1. RuCuP (F-43m): GGA-PBEsol lowest optical phonon frequency at Γ (imaginary shown as negative) 222.8 cm-1, linear CTE α_avg (300 K) 8.370 ppm/K, macroscopic Grüneisen parameter at 300 K 1.894, CP(T = 300 K) 68.76 J/(mol K), entropy at 298.15 K 81.93 J/(mol K)
2. CaCo6As4 (#187): r²SCAN E_above_hull 57 meV per atom, E_coh per atom 4.10 eV/atom, DOS at the Fermi level 0.47 per eV per atom, bare Sommerfeld coefficient 12.2 mJ/(mol K²), crystal density 7.88 g/cm3
3. cubic CaRuO3 (Pm-3m): PBEsol+DMFT Sommerfeld constant 37.525 mJ/(mol K²); vs measured: CaRuO3 (Pnma): Sommerfeld coefficient = 84 mJ/(mol K²) (polycrystal, specific heat)
4. CrU2N3 (#71): r²SCAN E_above_hull 27 meV per atom, E_coh per atom 6.16 eV/atom, DOS at the Fermi level 0.69 per eV per atom, bare Sommerfeld coefficient 9.78 mJ/(mol K²), crystal density 12.16 g/cm3, ΔEf with SOC -1.395 eV/atom
5. melt-quenched amorphous Si–Al–Li–Ba–O (18.6 at.% Si, 11.5 at.% Al, 6.7 at.% Li, 2.8 at.% Ba and 60.5 at.% O): r2SCAN+rVV10 (remark: a learned potential made the glass) vibrational entropy S_vib at 300 K 1.85 k_B per atom, zero-point vibrational energy (ZPVE) 93.4 meV per atom
6. CaPt4Si12 (#204): r²SCAN E_above_hull 95 meV per atom, E_coh per atom 5.12 eV/atom, DOS at the Fermi level 0.51 per eV per atom, bare Sommerfeld coefficient 20.4 mJ/(mol K²), crystal density 6.57 g/cm3, ΔEf with SOC -0.369 eV/atom
7. Y3MnIn3Ge2 (#189): r²SCAN E_above_hull 47 meV per atom, E_coh per atom 4.04 eV/atom, DOS at the Fermi level 0.47 per eV per atom, bare Sommerfeld coefficient 9.99 mJ/(mol K²), crystal density 6.70 g/cm3
8. Fe2Pd5Zn (#55): r²SCAN E_above_hull 3 meV per atom, E_coh per atom 4.18 eV/atom, DOS at the Fermi level 0.39 per eV per atom, bare Sommerfeld coefficient 7.36 mJ/(mol K²), crystal density 10.39 g/cm3
9. NiAu2Sb6 (#162): PBEsol+DMFT Sommerfeld constant 8.028 mJ/(mol K²)
10. Pd5Sn2 (#66): r²SCAN E_above_hull 43 meV per atom, E_coh per atom 4.33 eV/atom, DOS at the Fermi level 0.37 per eV per atom, bare Sommerfeld coefficient 6.09 mJ/(mol K²), crystal density 10.86 g/cm3, ΔEf with SOC -0.463 eV/atom
11. LaFe4P12 (Im-3): r²SCAN E_above_hull 0.0 meV per atom, E_coh per atom 4.28 eV/atom, DOS at the Fermi level 0.41 per eV per atom, bare Sommerfeld coefficient 16.7 mJ/(mol K²), crystal density 5.13 g/cm3; vs measured: Sommerfeld coefficient = 52 mJ/(mol K²) (at low temperatures, by thermal-relaxation calorimetry, on a polycrystal), density = 5.08 g/cm³ (X-ray density, X-ray diffraction)
12. Sr5Sn2 (#72): r²SCAN E_above_hull 84 meV per atom, E_coh per atom 2.78 eV/atom, DOS at the Fermi level 0.12 per eV per atom, bare Sommerfeld coefficient 1.89 mJ/(mol K²), crystal density 4.13 g/cm3, ΔEf with SOC -0.563 eV/atom
13. Co2Ag2Cu, (001) film, about 11 Å thick (on the ordered crystal's own axes), with Ni for the outermost Ag: PBEsol+DMFT Sommerfeld constant 133.00 mJ/(mol K²)
14. TaCoIr2 (#123): r²SCAN E_above_hull 5 meV per atom, E_coh per atom 7.27 eV/atom, DOS at the Fermi level 0.47 per eV per atom, bare Sommerfeld coefficient 4.40 mJ/(mol K²), crystal density 18.4 g/cm3, ΔEf with SOC -0.542 eV/atom
15. IrRu4Ag (#156): PBEsol+DMFT Sommerfeld constant 13.692 mJ/(mol K²)
16. LiAlTe2 (I-42d): r2SCAN+rVV10 Cv(50 K) 34.0 J/(mol K), Cv(100 K) 56.0 J/(mol K), Cv(200 K) 81.6 J/(mol K), Cv(298 K) 90.4 J/(mol K), Cv(600 K) 97.2 J/(mol K), Cv(1000 K) 98.8 J/(mol K)
17. melt-quenched amorphous AsSe (atomic ratio As:Se = 47:53): r2SCAN+rVV10 (remark: a learned potential made the glass) vibrational entropy S_vib at 300 K 4.99 k_B per atom, zero-point vibrational energy (ZPVE) 26.5 meV per atom
18. Zr2Sb (#12): r²SCAN E_above_hull 13 meV per atom, E_coh per atom 5.37 eV/atom, DOS at the Fermi level 0.52 per eV per atom, bare Sommerfeld coefficient 3.72 mJ/(mol K²), crystal density 7.43 g/cm3, ΔEf with SOC -0.731 eV/atom
19. Sr2Au3Ga6 (#189): r²SCAN E_above_hull 33 meV per atom, E_coh per atom 3.35 eV/atom, DOS at the Fermi level 0.37 per eV per atom, bare Sommerfeld coefficient 9.6 mJ/(mol K²), crystal density 8.38 g/cm3, ΔEf with SOC -0.558 eV/atom
20. Zr4NiGaN2 (#187), cell parameters taken from Ti4NiGaN2: PBEsol+DMFT Sommerfeld constant 14.072 mJ/(mol K²)
21. ordered Ti2Te2.5S0.5 (#12): r²SCAN E_above_hull 78 meV per atom, E_coh per atom 4.24 eV/atom, DOS at the Fermi level 0.39 per eV per atom, bare Sommerfeld coefficient 4.65 mJ/(mol K²), crystal density 6.07 g/cm3, ΔEf with SOC -0.929 eV/atom
22. Ruddlesden-Popper Ba2ZrO4 (I4/mmm): r²SCAN vib. entropy (50 K) 20.3 J/(mol K), vib. entropy (100 K) 63.7 J/(mol K), vib. entropy (200 K) 140.0 J/(mol K), vib. entropy (298 K) 196.0 J/(mol K), vib. entropy (600 K) 308.0 J/(mol K), vib. entropy (1000 K) 394.8 J/(mol K)
23. Mg4Pd5Sn (P4/mmm): r²SCAN E_above_hull 55 meV per atom, E_coh per atom 3.71 eV/atom, DOS at the Fermi level 0.36 per eV per atom, bare Sommerfeld coefficient 8.5 mJ/(mol K²), crystal density 7.65 g/cm3, ΔEf with SOC -0.643 eV/atom
24. CaMg2Ge2 (I4/mmm): r²SCAN E_above_hull 44 meV per atom, E_coh per atom 3.13 eV/atom, DOS at the Fermi level 0.28 per eV per atom, bare Sommerfeld coefficient 3.30 mJ/(mol K²), crystal density 3.51 g/cm3
25. L12 TaRh3: PBEsol+DMFT Sommerfeld constant 5.300 mJ/(mol K²)
26. NbFe4Si2 (#136): r²SCAN E_above_hull 120 meV per atom, E_coh per atom 5.16 eV/atom, DOS at the Fermi level 0.72 per eV per atom, bare Sommerfeld coefficient 11.90 mJ/(mol K²), crystal density 6.95 g/cm3
27. Sc4Ru3Cu (#123): r²SCAN E_above_hull 0.0 meV per atom, E_coh per atom 5.42 eV/atom, DOS at the Fermi level 0.47 per eV per atom, bare Sommerfeld coefficient 8.88 mJ/(mol K²), crystal density 6.92 g/cm3
28. Nb2NiRh (#123): r²SCAN E_above_hull 55 meV per atom, E_coh per atom 6.04 eV/atom, DOS at the Fermi level 0.89 per eV per atom, bare Sommerfeld coefficient 8.36 mJ/(mol K²), crystal density 9.72 g/cm3
29. UFe6Ga6 (#71): r²SCAN E_above_hull 23 meV per atom, E_coh per atom 4.08 eV/atom, DOS at the Fermi level 0.62 per eV per atom, bare Sommerfeld coefficient 19.1 mJ/(mol K²), crystal density 8.84 g/cm3, ΔEf with SOC -0.203 eV/atom
30. lanthanum scandate (LaScO3) (#62): a learned potential, quasi-harmonic to first order, at constant pressure, without any electrons' part, on a structure that the potential relaxed and DFT didn't MLIP-predicted specific heat at constant pressure at 300 K 101.0 J/(mol K)
31. UHTeI (R3m): r2SCAN+rVV10 E_above_hull 6 meV per atom, E_coh per atom 3.99 eV/atom, DOS at the Fermi level 0.08 per eV per atom, bare Sommerfeld coefficient 0.76 mJ/(mol K²), crystal density 7.87 g/cm3, ΔEf with SOC -0.915 eV/atom
32. TaCoAl5 (#123): PBEsol+DMFT Sommerfeld constant 9.373 mJ/(mol K²)